compound  symmetry  method  result  observed
La$_4$Ge$_3$  I$\bar{4}$3d, cubic  PBEsol, quasi-harmonic to first order, at constant pressure, with the electrons' part, if any  constant-pressure heat capacity at 300 K calculated with PBEsol 174.3 J/(mol K)  -
AlB2-type MgB$_2$  P6/mmm, hexagonal  PBEsol  mean linear thermal expansivity at 300 K 8.353 10⁻⁶/K; CTE perpendicular to c at 300 K 5.683 10⁻⁶/K; linear expansion coefficient α$_{∥c}$ at 300 K 13.70 10⁻⁶/K; Gruneisen gamma at 300 K 1.299; constant-pressure heat capacity (Cp) at 300 K 49.47 J/(mol K); entropy at 298.15 K 34.68 J/(mol K)  linear thermal expansion coefficient = 8.1 10⁻⁶/K, linear thermal expansion coefficient = 5.4 10⁻⁶/K (in the basal plane, 250 K, neutron powder diffraction), linear thermal expansion coefficient = 11.4 10⁻⁶/K (AlB2 type, along c, 298 K), heat capacity = 11.43 cal/(mol K) (293 K), standard entropy = 8.6 cal/(mol K) (298 K)
ilmenite TiCdO$_3$  R$\bar{3}$, rhombohedral  PBEsol  mean linear thermal expansivity at 300 K 8.059 10⁻⁶/K; Gruneisen gamma at 300 K 1.420; constant-pressure heat capacity (Cp) at 300 K 99.35 J/(mol K); entropy at 298.15 K 103.15 J/(mol K)  standard entropy = 104.6 J/(mol K) (hexagonal, 298 K); TiCdO3 (phase not stated): heat capacity = 98.5 J/(mol K) (298 K)
UPaO$_4$Cl$_2$  Cm, monoclinic  PET-OMat, harmonic, on a structure that the potential relaxed and DFT didn't  upper-to-lower edge frequency ratio of the lowest phonon band gap (machine-learning potential, 1 if no gap) 1; zero-point energy from a machine-learned potential 43.8 meV atom⁻¹; harmonic lattice entropy at 298 K from ML force field phonons 236.8 J/(mol K)  -